intermetallic TaRuW<sub>2</sub>Mo<sub>2</sub> in I4/mmm, #139 by HSE06 → atomic volume 16 Å³ per atom
intermetallic SrAuBi in P6<sub>3</sub>mc, #186 by r2SCAN → atomic volume 30 Å³ per atom; vs expt.: SrAuBi (P63/mmc): volume = 28.80 Å³/atom (diffraction)
intermetallic MoMnFe in R-3m, #166 by r2SCAN → atomic volume 13 Å³ per atom
ordered In<sub>0.2</sub>Al<sub>0.4</sub>Ga<sub>0.4</sub>As in Imm2, #44 by PBEsol → atomic volume 24 Å³ per atom